Calculations on CdIn2GeN4 [I-42m] with DFT-HSE06 yield a calculated min. direct gap of 1.15 eV.
Calculations on Mg₂CoH₅ [No. 107] with DFT-HSE06 yield a calculated min. direct gap of 2.65 eV and a bandgap calculated with spin–orbit coupling (SOC) of 1.03 eV. Experiment gives Mg2CoH5 (P4/nmm) a band gap of 2.0 eV (empty Mg p-states to valence band edge, X-ray absorption and emission).
Calculations on sulvanite Cu₃NbSe₄ [No. 215] with r2SCANh yield a calculated min. direct gap of 2.66 eV, a bandgap calculated with spin–orbit coupling (SOC) of 2.13 eV, a D_calc of 5.45 g cm⁻³ and a signed distance to the hull of all other phases (positive above) of -117 meV/atom. Experiment gives it a smallest direct gap of 2.45 eV (powder, optical absorption) and an optical gap of 2.17 eV (from a Tauc plot for direct transitions, at an unstated temperature, by diffuse reflectance, on a powder).
Calculations on SBr₃Cl [No. 31] with DFT-HSE06 yield a calculated min. direct gap of 3.22 eV and a bandgap calculated with spin–orbit coupling (SOC) of 2.85 eV.